First-principles data

compound & space group & system & method & remark & formation energy [eV per atom] & experimental value \\
\hline
tavorite-type lithium nickel fluorosulfate & - & - & r2SCAN+U & - & -1.94 & - \\
CsRb2Al3F12 & R-3m & - & r2SCAN & - & -3.61 & - \\
orthorhombic TaRhO4 & #65 & - & r2SCAN & - & -2.14 & - \\
tetragonal Sr5Si3 & #140 & - & r2SCAN & - & -0.48 & formation enthalpy -350 kJ/mol (powder, 298 K, Knudsen effusion mass spectrometry and weight loss) \\
Pt0.05Mo0.95S2 & #160 & random alloy & r2SCAN+rVV10 & - & -0.91 & - \\
monoclinic SrSbO2F & #11 & - & r2SCAN & - & -2.62 & - \\
cubic Laves phase Fe2Gd & - & - & HSE06+D3 & - & 0.04 & formation enthalpy -34.79 kJ/mol (298 K, solution calorimetry in molten Al) \\
monoclinic ordered Sn0.8Ge0.2Se2 & #12 & sheet, 1-layer slab & SevenNet-l3i5 (machine-learned potential) & doubtful: it includes the strain energy of another functional's geometry & -0.29 & - \\
C16H24AgKN4O12 & I4/m & - & r2SCAN+rVV10 & - & -0.57 & - \\
monoclinic ordered Ba0.5Sr0.5RuIrO6 & #5 & - & MACE-MPA-0 (machine-learned potential) & - & -1.52 & - \\
monoclinic Al2Ga2NAs3 & #8 & - & HSE06 & - & -0.48 & - \\
ErBiW2O9 & Pnma & - & r2SCANh & - & -2.50 & - \\
cubic ordered Ca2Zn0.25Cd0.75Si & #221 & - & MS-PBEl & doubtful: it includes the strain energy of another functional's geometry & -0.30 & - \\
rhombohedral ordered Mg0.5Cd0.5O & #166 & - & PBEsol & - & -1.87 & - \\
monoclinic Ti3WSi3Ge & #6 & - & PET-OMat-S (machine-learned potential) & - & -0.35 & - \\
rhombohedral Sn7Ag4Se16 & #166 & - & r2SCAN+rVV10 & - & -0.35 & - \\